| Formula | Space group | System | observed | Functional | Calculated energy band gap [eV] |
|---|---|---|---|---|---|
| Cd2Fe2O7 | Fd-3m | - | - | hybrid DFT (HSE06) | 0.9 |
| Sr2NiCuAs2 | P-6m2 | - | - | hybrid DFT (HSE06) | 0.0 |
| AgAlSi2As4 | I-4, No. 82 | - | - | hybrid DFT (HSE06) | 1.4 |
| Bi4Se3S3 | Pmc2_1, No. 26 | - | - | G0W0 with spin-orbit coupling | 1.2 |
| C3F6 | P-1, No. 2 | - | - | r2SCAN+D4 | 5.4 |
| CdZn3S4 | Amm2 | on the lattice of MgZn3S4 | Cd0.25Zn0.75S (alloy, P63mc): band gap 3.2 eV (film, optical absorption) | DFT (LDA) | 1.5 |
| MgTiPtIr | F-43m, No. 216 | - | - | HSE12s | 0.0 |
| BaC8 | Fddd, No. 70 | - | - | DFT (r2SCAN) | 0.0 |
| GdBrF | P6_3mc, No. 186 | - | - | hybrid DFT (HSE06) | 1.6 |
| CaMg2Bi2 | P-3m1, No. 164 | - | - | r2SCAN+rVV10 | 1.1 |
| CdZn2S2Se | I-4m2, No. 119 | - | - | MS0 | 1.8 |
| Lu2SSe2 | C2, No. 5 | - | - | hybrid DFT (HSE06) | 2.1 |